Values from experiment

compound, source, cell volume V [Å³]
"Rb2CrCl4 (K2NiF4 type, I4/mmm, Z = 2, powder, 293 K, neutron diffraction)", lab-measured, 417
"V3Ge (A15, Pm-3n, Z = 2)", lab-measured, 109
"Li4H5Rh (Cmcm, 40 atoms per cell, diffraction)", lab-measured, 311
"Er5Zr3Ni16As12 (P-62m, 36 atoms per cell, 293 K, diffraction)", lab-measured, 530
"C3H2ON (P-1, 28 atoms per cell, 100 K, diffraction)", lab-measured, 292
"YLiSi (Fe2P type, P-62m, Z = 3)", lab-measured, 180
"YbTe (Fm-3m, Z = 4, diffraction)", lab-measured, 258
"Cs2ThAs2O8 (I41/amd, 52 atoms per cell, 293 K, diffraction)", lab-measured, 998
"GaN5O14 (I-4, Z = 2, single crystal, 298 K, single-crystal X-ray diffraction)", lab-measured, 526
"NiS (NiAs type, P63/mmc, 4 atoms per cell, high-temperature form)", lab-measured, 54
"Tc (P63/mmc, 2 atoms per cell)", lab-measured, 29
"Fe2B (tetragonal, I4/mcm, Z = 4)", lab-measured, 110
"Rb2LiVO4 (Cmc21, 32 atoms per cell, diffraction)", lab-measured, 546
"SmSnPd (Pnma, Z = 4, diffraction)", lab-measured, 270
"NbPtGe (Pnma, Z = 4, powder XRD)", lab-measured, 190
"BeMo3 (Pm-3n, Z = 2)", lab-measured, 118